Task: estimate the PET-MAD-S 1.6 (machine-learned potential) result for Ga2Al3P5 [I-4m2].
Answer: lowest zone-center optical phonon frequency (negative if imaginary) 80.48 cm^-1, lattice thermal conductivity (κxx + κyy + κzz)/3 at room temperature 39.24 W/m·K, κL (⊥ c, 300 K) 47.27 W/m·K and average κL at room temperature (isotopically pure) 40.08 W/m·K

Task: estimate the r2SCAN with spin–orbit coupling result for electrons in SrCaS6 [C2].
Answer: S at carrier concentration 1e+18 cm⁻³ and T = 600 K -654 uV/K, S at carrier concentration 1e+19 cm⁻³ and T = 600 K -457 uV/K, S at carrier concentration 1e+20 cm⁻³ and T = 600 K -273 uV/K and S at carrier concentration 1e+21 cm⁻³ and T = 600 K -130 uV/K

Q: What does rev-vdW-DF2 give for a 2D sheet of HfZr3Se8 [R-3m] (1-layer)?
A: The surface ionization potential is 5.8 eV.

Q: What does r2SCAN meta-GGA give for a neutral N-site vacancy (site 3 of 4) in Ga3AlN2P2 [P1] (32-atom simulation cell, with respect to the elemental phases)?
A: The defect formation energy is 2.3 eV.

Q: What does r2SCAN meta-GGA give for Cu2AgAu2Al2 [C2/m]?
A: The stiffness coefficient c11 is 210 GPa, the stiffness coefficient c12 is 126 GPa, the stiffness coefficient c13 is 104 GPa, the stiffness coefficient c22 is 141 GPa, the stiffness coefficient c23 is 115 GPa and the stiffness coefficient c33 is 149 GPa.

Task: estimate the r2SCAN meta-GGA result for Pd7SnSb2Te2 [I4/mmm].
Answer: 4d orbital population per Pd atom (occupied states) 9.3, Pd 4d-band center vs. EF (occupied states) -3.37 eV, 5s orbital population per Sn atom (occupied states) 1.4, Sn 5s-band center vs. EF (occupied states) -7.95 eV, 5p orbital population per Sn atom (occupied states) 2.5 and Sn 5p-band center vs. EF (occupied states) -4.33 eV

In the lab, BaWO4 (I41/a) shows a formation enthalpy of -1703 kJ/mol (298 K).
Q: What does HSE06, corrected for spin-orbit coupling give for scheelite-type BaWO4 [I41/a]?
A: The ΔEf is -2.7 eV atom⁻¹.

Task: estimate the HSE06 hybrid DFT result for BaCaCuGe [R3m].
Answer: cell volume per atom 34 Å3/atom

Task: estimate the DFT (PBEsol) result for Cd2Mn3SSe4 [R3m] (remark: not the ground state).
Answer: lowest zone-center optical phonon frequency (negative if imaginary) 24.67 cm^-1

Task: estimate the HSE06 hybrid DFT result for LiCd2InS4 [Cm].
Answer: calculated smallest valence-to-conduction band separation at the same k-point 2.34 eV and calculated fundamental gap including spin–orbit effects 2.33 eV

Q: What does r2SCAN+U+rVV10 and HSE06 give for CoO2 [C2/m]?
A: The static dielectric constant is 12.

When YbO (Fm-3m) is measured, the band gap is 0.25 eV (film, optical absorption).
Task: estimate the HSE06 hybrid DFT result for YbO [Fm-3m].
Answer: calculated smallest valence-to-conduction band separation at the same k-point 0.74 eV and calculated fundamental gap including spin–orbit effects 0.00 eV

Task: estimate the r2SCAN meta-GGA result for La2Rh3Ge [R-3m] (same cell size and shape as Y2Rh3Ge).
Answer: (ρλ)_c 10.15 10⁻¹⁶ Ω m²

Task: estimate the MACE-MPA-0 (machine-learned potential) result for Ga6P3SbAs2 [Cm].
Answer: lowest zone-center optical phonon frequency (negative if imaginary) 54.59 cm^-1

Task: estimate the r2SCAN meta-GGA result for GdScWO6 [Pna2_1].
Answer: calculated density 7.21 g cm⁻³, formation energy ΔEcp relative to the most competing phases -22 meV per atom and cohesive energy (E_coh) 6.92 eV atom⁻¹

Q: What does r2SCAN+rVV10 give for Al2TeSe [P6_3mc]?
A: The cell volume per atom is 28 Å3/atom.

Q: What does r2SCAN meta-GGA give for Rb4MgF6 [R-3c]?
A: The ΔEf is -3.2 eV atom⁻¹.

Task: estimate the r2SCAN+rVV10 result for a film of cubic InSb(110) on cubic SiGe(110).
Answer: W_sep 1.30 J/m^2, smallest cross-interface atomic separation 2.56 Å and potential step due to the interface dipole -0.693 eV

Q: What does r2SCAN meta-GGA give for Y4PdAg [F-43m]?
A: The cell volume per atom is 26 Å3/atom.

Q: What does r2SCAN+rVV10 give for a film of cubic La(111) on hexagonal Co(0001)?
A: The W_sep is 3.15 J/m^2, the smallest cross-interface atomic separation is 2.67 Å and the contact potential difference Φ(La) − Φ(Co) is -1.72 eV.

Task: estimate the r2SCAN+rVV10 result for C17H19ClN2O3 [C2].
Answer: abs(CQ) for Cl 4.44 MHz and highest ν_NQR(Cl) 2.22 MHz

Task: estimate the r2SCAN with spin–orbit coupling result for Cu2MgSn3S8 [R-3m] (remark: The undoped crystal's own electrons and holes change the coefficient by 10 μV/K or more up to 10¹⁸ per cm³ at 600 K and up to 10¹⁹ at 900 K, and the second set's often at heavier doping and lower temperature too. Those values, of which some even have their sign reversed, hang on the gap, and on giving electrons and holes the same relaxation time. r2SCAN usually makes a gap too narrow. HSE06 gives these bands a gap of 1.40 eV).
Answer: intrinsic Seebeck coefficient along the a axis at 600 K -286 uV/K, intrinsic Seebeck coefficient along the a axis at 900 K -254 uV/K, thermopower S (undoped, c direction, 600 K) -422 uV/K and thermopower S (undoped, c direction, 900 K) -322 uV/K

Task: estimate the r2SCAN meta-GGA result for Ti4MnPd3 [P4/mmm] (remark: the magnetic order is undecided).
Answer: maximum local magnetic moment 0.86 μ_B, magnetisation μ0M 0.00 T, magnitude of the spin polarization at the Fermi level 0.00 % and energy advantage of parallel spin alignment over the best alternative arrangement -1 meV per magnetic atom

Q: What does r2SCAN meta-GGA give for Yb4Si2O7S3 [I4_1/amd]?
A: The absolute local spin moment on Yb including SOC is 0.62 μ_B and the spin contribution to the total magnetic moment with SOC is 3.49 μB per formula unit.